DFT results

kesterite SnZnCu$_{2}$S$_{4}$, $\mathrm{Y_{Sn}}$, sublattice concentration 1/4; DFT-r2SCAN; substitutional energy: -3.25 eV
gray antimony (Sb); vdW-DF3-opt2; volume per atom: 31.2 Å^3/atom; vs measured: volume 29.99 Å³/atom (78 K, diffraction)
Pd$_{2}$Nb$_{5}$ (Fmmm, orthorhombic); r2SCAN+rVV10; crystal density: 9.56 g/cc; energy above the lowest-energy combination of other phases: 13 meV/atom; energy of cohesion: 6.31 eV atom⁻¹; D(E$_{F}$): 0.76 per eV per atom
YCsTe$_{3}$O$_{8}$ (R$\bar{3}$, rhombohedral); DFT-r2SCAN; a-axis length: 7.341 Å; unit-cell edge length c: 29.149 Å; vs measured: a = 7.377, c = 28.933 Å (298 K, diffraction)
graphite (C) (P63/mmc), +2% uniaxial strain along [1-100], other dimensions held; GFN1-xTB (tight binding); frequency of the lowest Γ-point optical mode (negative values denote imaginary frequencies): 22.67 1/cm
In$_{3}$Ca$_{4}$ (R$\bar{3}$, rhombohedral); DFT-r2SCAN; unscreened free-electron (Drude) plasma energy: 2.72 eV; lowest plasmon energy ħω_pl: 11.11 eV; plasmonic figure of merit −ε′/ε″ at 633 nm: 0.57; solar absorptance of an opaque sample: 35 %; light transmittance τ$_{v}$ of a 10 nm layer: 34 %; width of the hyperbolic region: 0.00 eV
Ga$_{3}$FeSc$_{2}$ (P$\bar{1}$, triclinic); DFT-r2SCAN; Sc 3d orbital occupancy per atom: 1.9; centre of gravity of the occupied Sc 3d states with respect to the Fermi energy: -1.81 eV; Fe 3d orbital occupancy per atom: 6.7; centre of gravity of the occupied Fe 3d states with respect to the Fermi energy: -2.44 eV; Ga 4s orbital occupancy per atom: 1.1; centre of gravity of the occupied Ga 4s states with respect to the Fermi energy: -6.86 eV
SnSrO$_{3}$ (Cmcm, orthorhombic), $\mathrm{Li_{Sr}}$, growth conditions most conducive to defect formation; r2SCAN with HSE06 band edges (remark: further charges may be stable); formation energy (charge +1, Fermi level at VBM): 1.82 eV; formation energy (charge 0, Fermi level at VBM): 1.76 eV; formation energy (charge -1, Fermi level at VBM): 2.87 eV